Laboratory data

Q: What volume of the unit cell has been measured for Sb2Te3 (tetradymite-type, R-3m, hexagonal axes, 15 atoms per cell)?
A: 481.4 Å³.

Q: What volume of the unit cell has been measured for V3Al (A15, Pm-3n, Z = 2)?
A: 114.1 Å³.

Q: What volume of the unit cell has been measured for TaSe2 (4H(a), P-6m2, Z = 4)?
A: 260.3 Å³.

Task: give the experimental result for CuCN7H (P212121, 40 atoms per cell, 173 K, diffraction).
Answer: volume of the unit cell 486 Å³

Q: What volume of the unit cell has been measured for CePd2P2 (ThCr2Si2 type, I4/mmm, Z = 2, X-ray powder diffraction)?
A: 170.8 Å³.

Q: What volume of the unit cell has been measured for ZnGa2O4 (spinel, Fd-3m, Z = 8, single crystal, 298 K)?
A: 578.8 Å³.

Q: What volume of the unit cell has been measured for U2Pt2In (U3Si2 type, P4/mbm, Z = 2)?
A: 218.2 Å³.

Task: give the experimental result for H4PbC3ClO2 (P21/c, 44 atoms per cell, 296 K, diffraction).
Answer: volume of the unit cell 503.5 Å³

Q: What volume of the unit cell has been measured for YbCu2 (Imma, Z = 4, diffraction)?
A: 218.7 Å³.

Task: give the experimental result for TlBiTe2 (F5_1, R-3m, hexagonal axes, 12 atoms per cell).
Answer: volume of the unit cell 407.3 Å³

Q: What volume of the unit cell has been measured for Sr(ZnGe)2 (I4/mmm, Z = 2, powder XRD)?
A: 205 Å³.

Task: give the experimental result for Be2GeO4 (R-3, R-3, hexagonal axes, 126 atoms per cell).
Answer: volume of the unit cell 1188 Å³